crystal	symmetry	system	functional	remark	result	experimental value
cubic double perovskite Rb₂KBiF₆	-	mobile holes (h⁺)	r2SCAN with spin–orbit coupling	-	S (300 K, doping 1e+18 cm⁻³) 720 uV/K; S (300 K, doping 1e+19 cm⁻³) 522 uV/K; S (300 K, doping 1e+20 cm⁻³) 325 uV/K; S (300 K, doping 1e+21 cm⁻³) 140 uV/K	-
R3m MoS₂(0001)/P6₃mc GaN(0001)A interface	-	-	r2SCAN+rVV10 with HSE06 band edges	-	Ev(MoS₂) - Ev(GaN) 2.03 eV; Ec(MoS₂) - Ec(GaN) 0.245 eV	-
Sr2BiSbO6	R-3	-	HSE06	-	V/N 14.8 A^3/atom	-
Ir₂CoNiAl₄	P4/mmm	-	OFR2	-	V/N 12.4 A^3/atom	-
Be₄PoTe₃	Pmn2₁	-	r2SCAN+rVV10	-	E_form -0.37 eV/atom	-
BaIn2Te2Se2	Cccm	-	r2SCAN+rVV10 and r2SCAN	-	peak center of the strongest Raman line 157 cm-1; area percentage of the strongest Raman peak 40; absolute Raman efficiency of the dominant peak 7500 ×10⁻⁹ per cm per sr; sum of the scattering efficiencies of all Raman lines 19000 ×10⁻⁹ per cm per sr; mean optical dielectric constant 6.57	-
HfFeRhGa (100)	F4̄3m	terminated by half a plane of FeRh over HfGa	r2SCAN	-	averaged surface energy E_surf 2.24 J/m2; mean surface stress (fxx + fyy)/2 (tension positive) 3.2 N/m	-
K2Ca2Si2O7	P63/mmc	-	r2SCAN+rVV10	-	volumetric mass density 2.75 g/cc; formation energy ΔEcp relative to the most competing phases 83 meV atom⁻¹; cohesion energy 5.69 eV/atom	-
alpha-B₂O₃	-	-1.5% [0001] uniaxial strain	LDA	doubtful	harmonic average of the effective mass of holes over crystal directions 3.652 m₀	-
hexagonal Y(OH)₃	-	electron self-trapping	r2SCAN	no self-trapped carrier was found	E_trap 0.00 eV	-
MnRu₂Zn	P4/mmm	-	r2SCAN	-	g(EF) 0.44 per eV per atom	-
Hg₂ZnTe₃	Cc	Fe_Zn	r2SCAN+rVV10 with HSE06 band edges	-	number of unpaired electrons per defect of charge +1 5; number of unpaired electrons per defect of charge 0 4	-
PdPt₄Sb₂	P4/mmm	-	r2SCAN	-	shortest Pt–Sb distance 2.70 Å; shortest Pd–Sb distance 2.80 Å	-
CmPd₂	Fd3̄m	-	PBEsol+SOC	not the ground state	D(E) averaged from about 0.2 eV below to about 0.2 eV above EF 0.431 states/eV per atom; maximum local spin moment 6.437 Bohr magnetons; maximum absolute local orbital moment 0.130 Bohr magnetons	-
Be₂Sn₃Se₃S₃Cl₄	P2/m	-	r2SCAN	-	magnetic moment per atom 0.00 μB/atom	-
Lu₂Cu(SO₄)₂(TeO₃)₂	P1̄	-	r2SCAN	-	shortest S–O distance 1.46 Å; shortest Te–O distance 1.88 Å; shortest Cu–O distance 1.95 Å; shortest Lu–O distance 2.21 Å	-
Ni₂PtS₄	Imma	-	r2SCAN	-	Fermi-level spin polarization 98 %	-
Fe2P-type Mn₂P	-	-	r2SCAN	-	elastic modulus c11 238 GPa; elastic modulus c12 62.0 GPa; elastic modulus c13 61.8 GPa; elastic modulus c33 171 GPa; elastic modulus c44 101 GPa	-
HoTmAg2Te4	Cmm2	-	r2SCAN+rVV10	-	electron band mass 0.55 m₀	-
WC-type TaN (0001)	-	terminated by half a plane of N over Ta	r2SCAN	-	mean tensile surface stress (τ11 + τ22)/2 -0.7 N/m	-
Ac₂Al₂Ge	Cmcm	-	r2SCAN	-	electronic density of states N(EF) with SO coupling 0.46 per eV per atom	-
La₃BO₃N₂	Pnma	T = 300 K	r2SCAN	-	100 × F_cubic/F_harmonic at classical thermal displacements 13; Γ_4ph as a percentage of Γ_total for heat-carrying phonons 9; wave-like tunneling share of κL in percent 16	-
AcBr₃	P6₃/m	-	r2SCAN+rVV10	-	electron effective mass in the ab plane 0.74 m₀; c-axis electron effective mass 0.84 m₀	-
chalcopyrite ZnGeAs₂	I4̄2d	(110) in-plane biaxial strain of +3.6%	r2SCAN	-	V/N 23.8 A^3/atom	unstrained ZnGeAs2 (I-42d): volume 22.40 Å³/atom (diffraction)